GGA-PBEsol gives rock-salt ScN a bulk modulus B of 213 GPa. When it is measured, the bulk modulus is 221 GPa (powder, synchrotron XRD in a diamond anvil cell to 53.9 GPa).
HSE gives KAuBr$_3$ (C2/m, monoclinic) a calculated energy gap of 1.2 eV.
r2SCAN+rVV10 predicts that Tl$_4$Ge$_3$Te$_5$ (P1, triclinic) has a volume of 33 Å^3/atom.
GGA-PBEsol predicts that ordered Ta$_{0.75}$Nb$_{0.25}$C (Cmmm, orthorhombic) has a heat of formation of -0.7 eV/atom.
r2SCAN+D4 predicts that ZrS2 (P63mc) has a magnetic moment per atom of 0.0 μB per atom.
LDA gives AuAg$_2$In (P3m1, trigonal) a density of states within about 0.2 eV of the Fermi energy of 0.217 states/eV per atom and a mean Fermi velocity ⟨v$_F$⟩ of 11.23 10⁵ m/s.
r²SCAN gives ScBeSi (P6$_3$/mmc, hexagonal) a heat of formation of -0.6 eV/atom.
r2SCAN+D4 predicts that BiCl$_3$ (Pnma, orthorhombic) has a heat of formation of -1.2 eV/atom. In the lab, BiCl3 (phase not stated) shows a formation enthalpy of -379.1 kJ/mol (298 K).
r²SCAN predicts that Au2In3Sb (Pn-3m) has a heat of formation of -0.2 eV/atom.
r2SCAN+U predicts that Cr$_2$O$_3$ (C2/m, monoclinic) has a magnetic moment per atom of 0.0 μB per atom.
r²SCAN gives CdFe$_2$O$_4$ spinel ferrite a crystallographic density D$_x$ of 5.79 g/cm³, a formation energy with respect to competing phases of 46 meV per atom and a cohesive energy (E$_{coh}$) of 4.63 eV/atom. Measurements on it find a density of 5.76 g/cm³ (spinel, X-ray density).
r2SCAN+rVV10 gives Hf$_5$Sn$_2$Se$_{12}$ (R-3m, rhombohedral) a magnetic moment per atom of 0.0 μB per atom.
r2SCAN, at 300 K with vibrations gives SrHgPb (P6$_3$mc, hexagonal) a mean atomic volume at T = 300 K (r²SCAN, lattice vibrations included) of 31.23 Å^3/atom.
r2SCAN+rVV10 gives LiRhSe$_2$ (P-3m1, trigonal) a heat of formation of -0.9 eV/atom.
PBEsol+U+V gives LiNi$_2$CrO$_4$ (P-1, triclinic) (element: Ni) an average linear-response Hubbard U of 7.57 eV, a metal–ligand Hubbard ⟨V⟩ (LR) of 0.72 eV and a d character of the VBM (PBEsol+U+V) of 17 %.
GGA-PBEsol predicts that Mg$_6$Ta$_2$CdC (P-3m1, trigonal) has a heat of formation of -0.1 eV/atom.